As measured, SrNb2V2O11 (Cm) has a band gap of 2.01 eV (powder, UV-vis diffuse reflectance). Calculations on monoclinic SrNb<sub>2</sub>V<sub>2</sub>O<sub>11</sub> (space group #8) with r2SCAN yield a calculated band gap of 2.7 eV. With GLLB-SC, we obtain for cubic BaSrCaSeO<sub>6</sub> (space group #216) a calculated band gap of 5.2 eV. Calculations on tetragonal LaBi<sub>2</sub>O<sub>4</sub>Br (space group #123) with HSE06 yield a calculated band gap of 2.1 eV. Calculations on orthorhombic ScMgGa<sub>3</sub> (space group #63) with r2SCAN yield a calculated band gap of 0.0 eV. With HSE06, we obtain for Ca12PbO13 (space group I4/m) a calculated band gap of 3.1 eV. Calculations on monoclinic Hg<sub>2</sub>ZnTe<sub>3</sub> (space group #9) with r2SCAN (remark: without spin-orbit coupling) yield a calculated band gap of 0.2 eV. Calculations on SrVCoP2 (space group I-4m2) with HSE06 yield a calculated band gap of 0.0 eV. With HSE06, we obtain for monoclinic CaScAlSiO<sub>6</sub> (space group #14) a calculated band gap of 7.0 eV. Calculations on trigonal Sm<sub>2</sub>Ti<sub>3</sub>O<sub>9</sub> (space group #165) with HSE06 (remark: 4f levels left out) yield a calculated band gap of 3.9 eV. Calculations on monoclinic Ce<sub>4</sub>CI<sub>2</sub>Br<sub>3</sub> (space group #12) with HSE06 yield a calculated band gap of 0.0 eV. With RS-DDH, we obtain for rhombohedral Ca<sub>2</sub>AuO<sub>2</sub>Cl (space group #166) ((0001) plane strained biaxially by +1%) (remark: doubtful: the k-points may have missed a band edge, or a crossing of bands) a calculated band gap of 4.9 eV. As measured, unstrained MgO (phase not stated) has a band gap of 7.8 eV (bulk value, approximate). With M08-HX, we obtain for trigonal MgO (space group #156) (in the ZnO lattice) a calculated band gap of 8.2 eV. Calculations on monoclinic Ba<sub>4</sub>Se<sub>2</sub>BrCl<sub>3</sub> (space group #8) with HISS yield a calculated band gap of 4.5 eV. Calculations on rhombohedral Mg<sub>2</sub>CrV<sub>3</sub>O<sub>8</sub> (space group #148) with HSE06 yield a calculated band gap of 2.8 eV. With r²SCAN+U, we obtain for Ti2GeO3 (space group Cmc21) a calculated band gap of 0.3 eV. With HSE06, we obtain for tetragonal RaCu<sub>2</sub>O<sub>2</sub> (space group #141) a calculated band gap of 2.6 eV. With HSE06, we obtain for monoclinic Na<sub>2</sub>InCrS<sub>4</sub> (space group #10) a calculated band gap of 2.5 eV. Calculations on orthorhombic Hf<sub>2</sub>RuPdP<sub>2</sub> (space group #40) with PBEsol yield a calculated band gap of 0.7 eV. Calculations on Ga2SiS (space group I-42d) with GAM yield a calculated band gap of 1.4 eV. With PBEsol, we obtain for the (001) surface of Au8Sn (space group I4/mmm) (8.2 Å film) a calculated band gap of 0.0 eV. With r2SCAN, we obtain for cubic Na<sub>2</sub>WO<sub>4</sub> (space group #227) a calculated band gap of 5.7 eV. Calculations on monoclinic FeCoPd<sub>4</sub>Ni<sub>5</sub> (space group #8) ((001) plane strained biaxially by +1.5%) with HSE06 yield a calculated band gap of 0.0 eV. Calculations on tetragonal Ga<sub>2</sub>TeSe<sub>4</sub> (space group #87) (+2% [001] uniaxial strain) with CAM-B3LYP yield a calculated band gap of 4.8 eV. Calculations on monoclinic SnP<sub>7</sub> (space group #14) with HSE06 yield a calculated band gap of 1.0 eV.